Formula  Symmetry  System  Theory  Remark  Theoretical band gap Eg [eV]  measured
LiVSiS3  P-31m, No. 162  -  hybrid DFT (HSE06)  -  3.33  -
ZrMn4In  F-43m, No. 216  moments at tetrahedral angles  hybrid DFT (HSE06)  -  0.00  -
RbLiCdSe2  I-4m2  -  hybrid DFT (HSE06)  -  2.44  -
La9Mn2Sn3  P-3m1  -  DFT (PBEsol)  -  0.00  -
Sr2YNbO6  Pn-3, No. 201  -  hybrid DFT (HSE06)  -  4.77  Sr2YNbO6 (P21/c): band gap = 3.9 eV (powder, diffuse reflectance)
B19 TiPt  Pmma  +1.5% uniaxial strain along [010]  SG4  -  0.00  -
Gd3ZrO  P-4m2, No. 115  uniaxial strain ∥ [001]: -1.5%  r2SCAN+SOC  -  0.00  -
HfTa3V4  Cmmm, No. 65  -  DFT (r2SCAN)  -  0.00  -
Bi2CuHfS5  Cmc21, No. 36  -  r2SCAN+rVV10  -  0.00  -
HgMgS (Hg content 36.4%)  F-43m, No. 216  chemically disordered alloy  hybrid DFT (HSE06)  -  2.33  -
Ag2HgSnS2TeSe  Cm, No. 8  -  r2SCAN+D3(BJ)  -  0.00  -
Ge5S4Te  R-3m  -  hybrid DFT (HSE06)  -  0.30  -
Rb6NbI12  R-3, No. 148  -  r2SCAN+rVV10  -  0.00  -
Ho2MgGe2  P4/mbm, No. 127  -  DFT (r2SCAN)  4f levels left out  0.00  -
Li3PaTi4O12  Im-3  -  hybrid DFT (HSE06)  -  3.11  -
Ti2WAl  P4/mmm, No. 123  (110) surface plane, thickness t = 11.4 Å  hybrid DFT (HSE06)  -  0.00  -